| Compound | Space group | Case | Functional | Remark | Result | experiment |
|---|---|---|---|---|---|---|
| Ba3Ni on amorphous Al2O3 | - | - | r²SCAN | a learned potential made the glass; this method failed a lab check: effective work function on HfO₂ | effective work function 3.27 eV | - |
| monoclinic Br1 N3 Sr1 | No. 11 | - | r²SCAN | - | hole mass (along a) 1.1 m_e; hole mass (along b) 1.5 m_e; hole mass (normal to the ab plane) 30 m_e | - |
| tetragonal B4 Co4 La1 Sc1 | No. 123 | - | r²SCAN | metallic, and in good metals electrons carry most of the heat | bulk over shear modulus 1.67; longitudinal sound speed 6.75 km/s; transverse sound speed 3.90 km/s; mean sound speed 4.33 km/s; Debye temperature 569 K; minimum lattice thermal conductivity 1.6 W/(m K) | - |
| cubic Cd3 O4 Zn1 | No. 215 | - | PBEsol+D3(BJ) | - | calculated band gap 0.0 eV | Cd3 O4 Zn1 (alloy, Fm-3m): optical gap 2.8 eV |
| tetragonal Ba5 Mg1 | No. 123 | - | HISS | without LO-TO splitting | top optical phonon 154 cm-1 | - |
| orthorhombic Pb2OClF (111)/β-Li3Sb (111) stack | - | - | r2SCAN+rVV10 with HSE06 band edges | - | valence offset (film less substrate) -3.40 eV; conduction offset (film less substrate) -1.09 eV | - |
| trigonal Ba1 Cd2 O2 S2 Sr1 | No. 156 | - | r2SCAN+D3(BJ) | without LO-TO splitting | top optical phonon 537 cm-1 | - |
| orthorhombic In1 La2 Pt2 | No. 65 | - | r²SCAN | metallic, and in good metals electrons carry most of the heat | bulk over shear modulus 2.78; longitudinal sound speed 3.41 km/s; transverse sound speed 1.68 km/s; mean sound speed 1.89 km/s; Debye temperature 191 K; minimum lattice thermal conductivity 0.43 W/(m K) | - |
| ScHfN | P-6m2 | - | HSE | without LO-TO splitting | top optical phonon 574 cm-1 | - |
| cubic Ga2 Ho1 | No. 227 | using the HoAl2 cell parameters | r²SCAN | doubtful: the cells may be in different spin or electronic states, so their differences needn't come from the stated change | density of states within about 0.2 eV of the Fermi level 5.503 states/eV per atom; spin polarisation near the Fermi level -90.41 %; largest spin moment on one atom 3.614 μB | unstrained Ga2 Ho1 (P6/mmm): ordered moment 9.5 μB (for Ho, 4.2 K) |
| monoclinic As1 Co1 Li1 O4 | No. 11 | - | HSE | - | calculated least direct gap 4.09 eV | - |
| Ge0.927C0.073 | Fd-3m | random alloy | r²SCAN | - | mean nearest neighbour distances (Ge–Ge) 2.45 Å; mean nearest neighbour distances (Ge–C) 2.06 Å; mean nearest neighbour distances (C–C) 3.42 Å | - |
| triclinic C14H28Eu2N4O24 | No. 2 | - | r2SCAN+rVV10 | - | energy of formation -1.0 eV/atom | - |
| orthorhombic P1 Pd1 Te1 | No. 60 | - | r2SCAN+rVV10 | - | hole density of states mass 2.4 m_e; effective density of valence states at 300 K 9.5e+19 per cm³; distance to the next valence band 0.04 eV | - |
| trigonal Br1 In1 Se1 | No. 156 | - | HSEsol | - | mean electron mass 0.20 m_e | - |
| cubic F4 Sn1 | No. 217 | pressurized to 6 GPa | rVV10 | - | calculated band gap 1.4 eV | - |